## La2Ni4Ga3Al (space group P-4m2)
DFT (r2SCAN) results
elastic constant (C11): 161 GPa
elastic constant (C12): 64.8 GPa
elastic constant (C13): 91.1 GPa
elastic constant (C33): 131 GPa
elastic constant (C44): 5.2 GPa
elastic constant (C66): -0.4 GPa

## SeO2 (space group P2_12_12_1, no. 19), (2 0 1) face
r2SCAN+rVV10 results
surface energy: 0.30 J/m2

## Sr3BiO6 (space group R-3, no. 148)
DFT (r2SCAN) results
sizes of spin moments (with spin-orbit coupling, O): 0.16 μB
net spin moment (with spin-orbit coupling): 1.00 μB per formula unit

## La2RuRhB2N2 (space group P-4m2, no. 115)
DFT (r2SCAN) results
interband ε2 (0.5 eV): 29
interband ε2 (0.75 eV): 16
interband ε2 (1 eV): 15
interband ε2 (1.25 eV): 14
interband ε2 (1.5 eV): 12
interband ε2 (2 eV): 13

## GdPd2Cd (space group P6_3/mmc, no. 194)
DFT (r2SCAN) results
magnetic moment: 1.81 μB/atom

## ScFeC2 (space group P4/nmm, no. 129)
DFT-PBEsol results
elastic constant C13: 128.2 GPa
elastic constant C33: 399.2 GPa
elastic constant C44: 66.33 GPa
largest spin moment on one atom: 0.816 μB
Poisson's ratio (Hill average): 0.301
longitudinal speed of sound in a polycrystal: 8.065 km/s

## HfRuIrIn (space group F-43m, no. 216), Mössbauer hyperfine parameters of 99Ru
DFT (r2SCAN) results
isomer shift against Ru metal (Ru): -0.57 mm/s
quadrupole coupling (Ru): 0.00 mm/s

## ordered ZrNi2Ga0.5Al0.5 (space group P-3m1, no. 164)
DFT (r2SCAN) results
interband ε2 (0.5 eV): 23
interband ε2 (0.75 eV): 35
interband ε2 (1 eV): 22
interband ε2 (1.25 eV): 17
interband ε2 (1.5 eV): 16
interband ε2 (2 eV): 14

## ScBiS3 (space group R3c, no. 161)
hybrid DFT (HSE06) results
remark: doubtful
electron effective mass: 0.70 m_e

## C(0001) (P6_3/mmc)/Mg4Ta2O9(0001) (P-3c1) interface
r2SCAN+rVV10 results
shortest distance across: 2.72 Å
interface dipole: -0.42 eV

## Co3Al (space group Fm-3m, no. 225), (1 1 0) face, slab thickness = 4.0 Å
PBEsol+DMFT results
largest lasting moment of a d shell in the paramagnet: 1.257 μB
largest instantaneous moment of a d shell: 1.733 μB
mass enhancement of the quasiparticles: 3.281

## Heusler MnFe2Si, uniaxial strain ε = +0.75% along [001]
DFT (LDA) results
magnetic moment: 0.75 μB/atom
measured: unstrained MnFe2Si (Fm-3m): saturation moment per atom = 0.4625 μB (2 K, spontaneous magnetization)

## CaY2Se4 (space group Imma, no. 74), calculated at 600 K
r2SCAN+rVV10 results
lattice thermal conductivity: 2.3 W/(m K)
isotopically pure lattice thermal conductivity: 2.3 W/(m K)
lattice thermal conductivity in 100 nm grains: 1.7 W/(m K)
lattice thermal diffusivity: 1.6 mm²/s
isochoric heat capacity: 1.47 MJ/(m³ K)
heat capacity weighted anharmonic linewidth percent of frequency: 2.3

## AlGaAs2(001) contacted by WNi4
r2SCAN with HSE06 band edges results
remark: this method failed its lab check
electron barrier: 0.96 eV
hole barrier: 0.78 eV

## Ag2BeGeSe4 (space group I-4, no. 82)
DFT (r2SCAN) results
volume: 23.0 Å³/atom

## cubic CsPbF3 (space group Pm-3m), electrons
HSE06 + spin-orbit coupling results
Seebeck coefficient at 600 K (doping 1e+18 per cm³): -464 μV/K
Seebeck coefficient at 600 K (doping 1e+19 per cm³): -270 μV/K
Seebeck coefficient at 600 K (doping 1e+20 per cm³): -106 μV/K